First-principles data

S₄Y₂Zn (Pnma, No. 62) was studied in r²SCAN, where its ratio of bulk modulus to shear modulus equals 2.39, its longitudinal wave velocity equals 5.47 km/s, its v_t equals 2.83 km/s, its average sound velocity equals 3.17 km/s, its Debye temperature T_D equals 327 K and its minimum lattice thermal conductivity equals 0.74 W/m-K.

F-43m InSb(110) on Fd-3m Ge(110) was studied in r²SCAN+rVV10 with HSE06 band edges, where its valence band discontinuity ΔE_v (positive if higher in InSb) equals -0.40 eV and its conduction band discontinuity ΔE_c (positive if higher in InSb) equals -0.98 eV. As measured, the interface of Ge with InSb has a valence band offset of 0 eV (in size, Ge overlayer on InSb substrate, photoemission) and a conduction band offset of 0.5 eV (Ge's edge is the higher, (110) face, amorphous Ge on InSb(110), photoemission).

Within r²SCAN, CaLaMgSn (F4̄3m, No. 216) is found to have an elastic tensor component C11 of 50.5 GPa, an elastic tensor component C12 of 35.1 GPa and an elastic tensor component C44 of 39.9 GPa.

Within r²SCAN, AsIn₄N₂P (I4̄, No. 82) is found to have a lowest zone-center optical phonon frequency (negative if imaginary) of 73.47 cm-1.

Within r²SCAN+U, O₄VZr (I4₁/a, No. 88) is found to have a convex hull distance ΔE_hull of 29 meV/atom and a calculated density of 5.35 g/cm³.

Within r²SCAN+rVV10, xenon tetrafluoride (XeF₄) (P2₁/c, No. 14) is found to have a specific heat capacity at constant volume c_V (T = 298 K) of 0.517 kJ/(kg K).

La₆ScZn₅ (Cmmm, No. 65) was studied in r²SCAN, where its principal EFG component V_zz at the Sc site equals 1.11 ×10²¹ V/m², its Sc quadrupolar asymmetry parameter η_Q equals 0.19, its modulus of the scandium nuclear quadrupole coupling e²Qq/h equals 5.91 MHz and its highest NQR transition frequency for Sc equals 1.26 MHz.

titanium monotelluride (TiTe) (P6₃/mmc, No. 194) was studied in r²SCAN, where its average volume per atom equals 23.2 Å³ per atom. In experiments on TiTe (P63/mmc), the volume is 20.34 Å³/atom (diffraction).

Within r²SCAN, TiCrSb (Pnma) is found to have a g(E_F) of 0.28 per eV per atom.

Ni6Sn2B (Fm-3m) was studied in r²SCAN, where its Re(ε) at 633 nm equals -4.4 and its optical dielectric constant (imaginary part, 633 nm) equals 12.

Au₅Ba (P6/mmm, No. 191) was studied in r²SCAN, where its formation energy equals -0.49 eV atom⁻¹.

Within r²SCAN+D3(BJ)-ATM+SOC, Ta5W3 (Im-3m) is found to have an average volume per atom of 17.0 Å³ per atom.

Within rVV10, gold tribromide (AuBr₃) (P1̄, No. 2) (under an applied pressure of 4.5 GPa) is found to have a lowest zone-center optical phonon frequency (negative if imaginary) of 54.48 cm-1.

Nb₁₂Sn₃Te (Pmmm, No. 47) was studied in r²SCAN, where its interband ε_2 averaged over 800–2500 nm equals 46.

Within r²SCAN + SOC, AgB₂CuF₈ (P3̄m1, No. 164) (remark: The undoped crystal's own electrons and holes change the coefficient by 10 μV/K or more up to 10¹⁹ per cm³ at 600 K and up to 10²⁰ at 900 K, and the second set's often at heavier doping and lower temperature too. Those values, of which some even have their sign reversed, hang on the gap, and on giving electrons and holes the same relaxation time. r2SCAN usually makes a gap too narrow. HSE06 gives these bands a gap of 3.28 eV; The holes are so heavy that they may hop rather than move in bands, which the calculation assumes) is found to have an intrinsic S at 900 K of -599 μV/K.

Bi₂GeS₂Te₂ (Pmm2, No. 25) (under an applied pressure of 2 GPa) was studied in r²SCAN, where its a equals 5.812 Å, its lattice parameter b equals 5.982 Å, its lattice constant c equals 11.70 Å, its calculated density equals 6.610 g/cm³, its average nearest-neighbor distance ⟨d_NN⟩ equals 2.645 Å and its shortest bond length from S to its first coordination sphere equals 2.271 Å.